Computed values

Ni3Fe3B2 in P2_1 by DFT-r2SCAN → largest atomic magnetic moment 2.59 μB, magnetization 1.26 T, absolute value of the spin polarization at EF 38 %, E(lowest non-FM order) − E(FM) 44 meV per magnetic atom
Ga8Co2Eu in Pbam by DFT-r2SCAN → NN Co–Ga separation 2.31 Å, NN Eu–Ga separation 3.07 Å
FeMnMg6O8 in P4/mmm by r²SCAN+U → average volume per atom 10 A^3/atom
Os3Ca2B5 in C2, Mössbauer hyperfine parameters of 189Os by DFT-r2SCAN → average Mössbauer isomer shift with respect to the iridium-189 source -0.52 mm/s
BiSb3Te6 in Cm, at 300 K by r²SCAN+rVV10 → frequency at 50% cumulative lattice thermal conductivity for 100 nm grains 30 1/cm, frequency at 90% cumulative lattice thermal conductivity for 100 nm grains 97 1/cm
LuLa2Se3 in P-3m1, (10-13) facet by DFT-r2SCAN → surface formation energy 0.7 J/m^2
RhSc5 in C2/m by DFT-r2SCAN → normalized volume derivative of the magnetic moment, (V/M)(dM/dV) 0.46, bulk modulus (K) 67.6 GPa
GaFe2 in P-62m by DFT-r2SCAN → maximum ρλ over the transport axes 12.8 ×10⁻¹⁶ Ω m², transport spin polarization 77 %
In4GeS3 in I4/mmm, -1% uniaxial strain along [100] by PET-OMat-S (machine-learned potential) → average volume per atom 23 A^3/atom
LiLaNI in R3m by DFT-PBEsol → computed band gap 2.1 eV
TaSr2N3 in Cmc2_1 by DFT-r2SCAN → electron effective mass along [010] 0.48 m_0, me* along a 0.59 m_0, electron effective mass along the c axis 0.63 m_0
orthorhombic LaGaO3 in Pnma, (001) surface, ending in 2 O over O, from the bulk band edges by DFT-HSE06 → surface ionization energy 7.2 eV
GaAgTe2 in P-4m2, conduction electrons by HSE06+SOC → Seebeck coefficient S at T = 300 K and doping concentration 1e+18 cm⁻³ -174 μV/K, Seebeck coefficient S at T = 300 K and doping concentration 1e+19 cm⁻³ -96 μV/K, Seebeck coefficient S at T = 300 K and doping concentration 1e+20 cm⁻³ -51 μV/K
MgSe2O5 in Pbcn, Mg interstitial by r²SCAN with HSE06 band edges (remark: further charges may be stable) → double donor level (2+/+) above Ev 1.98 eV, double donor level (2+/+) below Ec 2.42 eV, donor level (+/0) above Ev 2.04 eV, donor level (+/0) below Ec 2.36 eV
ZnTe (110)/CdZnTe2 (112) [zincblende (110)] stack by r²SCAN+rVV10 with dielectric-dependent hybrid r²SCAN band edges (remark: not checked against measurements) → band offset VBM(ZnTe) − VBM(CdZnTe2) 0.02 eV, band offset CBM(ZnTe) − CBM(CdZnTe2) 0.51 eV
MnZnO2F2 in Cmmm by DFT (LDA) → net spin moment 0.5 μ_B/atom
half-Heusler BiRhHf, Rh 3d XPS peak, reference: rhodium, in space group 225 by DFT-r2SCAN → EB referred to the valence-band maximum (VBM) 307.34 eV, core-level shift 0.14 eV, initial-state component of the XPS chemical shift -0.58 eV, final-state contribution to the core-level shift 0.72 eV
MnEu2SbO7 in Imma by r²SCAN+U → ΔEf -2.6 eV atom⁻¹
SnScAuS3 in Cmcm by DFT-r2SCAN → phonon contribution to the Helmholtz free energy (T = 50 K) 32 meV/atom, phonon contribution to the Helmholtz free energy (T = 100 K) 26 meV/atom, phonon contribution to the Helmholtz free energy (T = 200 K) 5 meV/atom, phonon contribution to the Helmholtz free energy (T = 298 K) -27 meV/atom, phonon contribution to the Helmholtz free energy (T = 600 K) -167 meV/atom, phonon contribution to the Helmholtz free energy (T = 1000 K) -412 meV/atom
GaRhAg2 in P4/mmm by DFT-r2SCAN → imaginary part of the dielectric constant due to interband transitions at 0.5 eV 46, imaginary part of the dielectric constant due to interband transitions at 0.75 eV 38, imaginary part of the dielectric constant due to interband transitions at 1 eV 34, imaginary part of the dielectric constant due to interband transitions at 1.25 eV 27, imaginary part of the dielectric constant due to interband transitions at 1.5 eV 23, imaginary part of the dielectric constant due to interband transitions at 2 eV 15
β-MgCl2 in P-3m1, conduction electrons by r²SCAN+SOC → Seebeck coefficient S at T = 900 K and doping concentration 1e+18 cm⁻³ -514 μV/K, Seebeck coefficient S at T = 900 K and doping concentration 1e+19 cm⁻³ -318 μV/K, Seebeck coefficient S at T = 900 K and doping concentration 1e+20 cm⁻³ -140 μV/K
brannerite-type V2MgO6 by r²SCAN+rVV10 → rigidity modulus 53 GPa, Young's modulus E 133 GPa
NiZnLa2S6 in P1 by r²SCAN+rVV10 (remark: the magnetic order is undecided) → net spin moment 0.0 μ_B/atom
PtMoNbTi in F-43m by DFT-PBEsol → ΔEf -0.4 eV atom⁻¹
Cd3AsBr2Cl in Pm by DFT-r2SCAN → lowest ω_opt(Γ) (< 0 if imaginary) 24.41 1/cm
InAg2Ca5 in I4/mcm by DFT-r2SCAN → electric field gradient (EFG) Vzz at silver nuclei -5.78 ×10²¹ V/m², Ag quadrupolar asymmetry parameter ηQ 0.26, electric field gradient (EFG) Vzz at indium nuclei 1.97 ×10²¹ V/m², In quadrupolar asymmetry parameter ηQ 0.00, magnitude of the In quadrupole coupling constant 36.8 MHz, max. NQR freq. (In) 6.13 MHz
RhBiSr2O5 in Pnma by r²SCAN+rVV10 → ρ 7.00 g/cc, ΔE vs. competing phases 77 meV/atom, atomisation energy per atom 4.96 eV atom⁻¹
chalcopyrite ZnSnP2 in I-42d, holes by HSE06+SOC → maximum power factor per unit relaxation time (PF/τ) for Seebeck magnitudes ≥ 100 μV/K at 300 K 13 ×10¹⁰ W/(m K² s)
CoFeZr2 in P4/mmm by DFT-r2SCAN → CIE 1976 lightness 77, redness (a*) -1, CIELAB yellow-blue coordinate b* 0.00, CIE 1976 a,b chroma 1
A15 IrCr3, -1.5% biaxial strain in the (001) plane by PET-OMat-S (machine-learned potential) → average volume per atom 12 A^3/atom; vs lab value: unstrained IrCr3 (Pm-3n): volume = 12.85 Å³/atom (diffraction)
CrTa2O5N in C2/m by r²SCAN+U → asymptotic Curie temperature -22 K
InGaSeTe in P63mc, sheet, 2 layers by HSE06+D3 → cleaving energy 0.2 J/m^2